Experimental results

When Cs2OsCl6 (Fm-3m, 36 atoms per cell) is measured, the unit cell volume is 1064 Å³, or 29.56 Å³ per atom. When MnSnO3 (R-3, hexagonal axes, 30 atoms per cell, diffraction) is measured, the unit cell volume is 360.7 Å³, or 12.02 Å³ per atom. When C5H8O3NCl (P212121, Z = 4, 173 K, diffraction) is measured, the unit cell volume is 762.3 Å³, or 10.59 Å³ per atom. When CeRh3 (Pm-3m, 4 atoms per cell, polycrystal, powder X-ray diffraction) is measured, the unit cell volume is 64.72 Å³, or 16.18 Å³ per atom. Researchers measured CdBr2 (trigonal, R-3m, hexagonal axes, Z = 3) and found that its unit cell volume is 254.6 Å³, or 28.29 Å³ per atom. Researchers measured H7C5O2 (Pbcn, Z = 8, 298 K, diffraction) and found that its unit cell volume is 1009 Å³, or 9.01 Å³ per atom. Researchers measured NiO (Fm-3m, 8 atoms per cell, 298 K) and found that its unit cell volume is 72.87 Å³, or 9.11 Å³ per atom. Researchers measured Ca3Al2Si3O12 (Ia-3d, Z = 8, diffraction) and found that its unit cell volume is 1670 Å³, or 10.44 Å³ per atom.